DFT results

AuAg4 (space group R-3m) by PET-OMAD-S (machine-learned potential) (remark: without LO-TO splitting) → top optical phonon 172 cm⁻¹
rhombohedral WS$_2$, biaxial ε$_∥$ = +3%, (0001) plane by r²SCAN+D3(BJ) (remark: without LO-TO splitting) → top optical phonon 425 cm⁻¹ [observed: WS2 (P63/mmc): highest zone-centre phonon = 438 cm⁻¹ (at 300 K, by infrared reflectance, on a pressed pellet)]
KLiO (space group P4/nmm) by DFT (PBEsol) (remark: without LO-TO splitting) → top optical phonon 551 cm⁻¹
Ru$_4$Ni$_5$Pt (space group Amm2) by PET-OMat-S (machine-learned potential) (remark: without LO-TO splitting) → top optical phonon 250 cm⁻¹
HfAs$_2$O$_7$ (space group C2/c) by r2SCAN meta-GGA (remark: without LO-TO splitting) → top optical phonon 1025 cm⁻¹
Au$_3$Ni$_4$In$_2$ (space group C2/m) by DFT (PBEsol) (remark: without LO-TO splitting) → top optical phonon 214 cm⁻¹
HfCuIn (space group Immm) by DFT (PBEsol) (remark: without LO-TO splitting) → top optical phonon 218 cm⁻¹
BaYAgF$_6$ (space group P$\bar{3}$1c) by r2SCAN meta-GGA (remark: without LO-TO splitting) → top optical phonon 461 cm⁻¹
Ti$_2$Cr (space group Cmcm), biaxial ε$_∥$ = -1.5%, (001) plane by r2SCAN meta-GGA (remark: without LO-TO splitting) → top optical phonon 290 cm⁻¹
La2H2ClI3 (space group P3m1), on the lattice of Y2H2ClI3 by PET-OMat-S+D3(BJ) (machine-learned potential) (remark: without LO-TO splitting) → top optical phonon 1189 cm⁻¹
BaZnBiH (space group P3m1) by r2SCAN meta-GGA (remark: without LO-TO splitting) → top optical phonon 1261 cm⁻¹
LiCaScF$_6$ (space group P$\bar{6}$) by r2SCAN meta-GGA (remark: without LO-TO splitting) → top optical phonon 466 cm⁻¹
PdCu$_2$Sn$_2$ (space group P$\bar{6}$m2) by HSE06 hybrid DFT (remark: without LO-TO splitting) → top optical phonon 219 cm⁻¹
HfPt$_3$S$_8$ (space group P$\bar{3}$m1), biaxial ε$_∥$ = +1.5%, (0001) plane by HSE06+D3(BJ) (remark: without LO-TO splitting) → top optical phonon 363 cm⁻¹
D022 NbAl$_3$, -1.5% [100] uniaxial strain by PET-OMat-S (machine-learned potential) (remark: without LO-TO splitting) → top optical phonon 357 cm⁻¹
Ti$_4$Pd (space group I4/mmm) by DFT (PBEsol) (remark: without LO-TO splitting) → top optical phonon 296 cm⁻¹
BaLu$_2$O$_4$ (space group Fd$\bar{3}$m) by r2SCAN meta-GGA (remark: without LO-TO splitting) → top optical phonon 593 cm⁻¹
BaMgGa$_4$ (space group P6/mmm) by PET-OMAD-S (machine-learned potential) (remark: without LO-TO splitting) → top optical phonon 189 cm⁻¹
CaIn2F8 (space group C2/m) by r2SCAN meta-GGA (remark: has imaginary modes; without LO-TO splitting) → top optical phonon 488 cm⁻¹
Sr$_2$Pb (space group Pnma) by r2SCAN meta-GGA (remark: without LO-TO splitting) → top optical phonon 133 cm⁻¹
chalcopyrite-type ZnSnSb$_2$, biaxial ε$_∥$ = -0.75%, (110) plane by r2SCAN meta-GGA (remark: without LO-TO splitting) → top optical phonon 203 cm⁻¹
WIrCu$_4$ (space group F$\bar{4}$3m) by DFT-LDA (remark: without LO-TO splitting) → top optical phonon 451 cm⁻¹
C$_{26}$H$_{10}$F$_4$S$_4$ (space group P2$_1$/c) by HSE06+D3(BJ) (remark: without LO-TO splitting) → top optical phonon 3265 cm⁻¹
Cu3Au-type MnNi$_3$ by HSE06 hybrid DFT (remark: without LO-TO splitting) → top optical phonon 290 cm⁻¹
Ba2As2O7 (space group C2/m) by MACE-MPA-0 (machine-learned potential) (remark: without LO-TO splitting) → top optical phonon 816 cm⁻¹
Li5NI2 (space group Immm) by PET-OMAD-S (machine-learned potential) (remark: without LO-TO splitting) → top optical phonon 604 cm⁻¹
MgTe$_6$O$_{13}$ (space group R$\bar{3}$) by r2SCAN meta-GGA (remark: without LO-TO splitting) → top optical phonon 792 cm⁻¹
CsH$_2$I (space group Pmmn) by DFT (PBEsol) (remark: without LO-TO splitting) → top optical phonon 4073 cm⁻¹
Al2B5N6P (space group R3m), -1.5% biaxial strain in the (0001) plane by r2SCAN meta-GGA (remark: without LO-TO splitting) → top optical phonon 1208 cm⁻¹
MgAl$_2$O$_4$ spinel (space group Fd$\bar{3}$m) by vdW-DF3-opt2 (remark: without LO-TO splitting) → top optical phonon 745 cm⁻¹ [observed: highest zone-centre phonon = 782 cm⁻¹ (cubic spinel, single crystal, Raman spectroscopy)]
β-CuAlCl$_4$ by r²SCAN+rVV10 (remark: without LO-TO splitting) → top optical phonon 522 cm⁻¹
CaLaPTe (space group R3m) by DFT-LDA (remark: without LO-TO splitting) → top optical phonon 243 cm⁻¹